Simulation summary

Formula; Symmetry; Case; Method; Result; experiment
Sc₂Se₃; C2/m; point defect O_Se, 4i site at (0.26, 0, 0.75), under the growth conditions most favorable for the defect; r²SCAN with HSE06 band edges; defect formation energy at the valence band maximum (q = 0) 0.83 eV; -
ClOTi; Pmmn; -; PBE+D3; "length of lattice vector a 3.224 Å; unit-cell edge length b 3.983 Å; unit-cell edge length c 7.473 Å"; a = 3.786, c = 8.045 Å (orthorhombic undistorted, diffraction, on the paper's own axes)
Y5ScZn6; Cmmm; -; r2SCAN; "unscreened Drude plasma energy 3.78 eV; smallest principal value of unscreened ħω_p 3.44 eV; energy of the lowest-lying plasmon 12.82 eV; solar absorptance of an opaque sample 48 %; visible light transmittance of a 10 nm film 27 %; width of the hyperbolic frequency range 0.00 eV"; -
K2PdP2; Cmcm; -; r²SCAN+rVV10; "K-projected ⟨ωph⟩ 109 cm⁻¹; Pd-projected ⟨ωph⟩ 125 cm⁻¹; P-projected ⟨ωph⟩ 245 cm⁻¹"; -
NaLiWCl6; P-31c; -; r²SCAN+U; Curie-Weiss temperature θCW -0.92 K; -
BN; P-6m2; Au substituting for B (site 1 of 2), 12.5% Au; r²SCAN+rVV10; "length of lattice vector a 2.529 Å; unit-cell edge length c 6.909 Å; mean dopant-site bond length (CN = 3) 2.160 Å"; -
HgP₂Rb₄; R3̄m; -; PBEsol+D3(BJ); atomic volume 36.1 Å³/atom; -
LiTl; Pm-3m; -; r2SCAN; compression modulus 32 GPa; -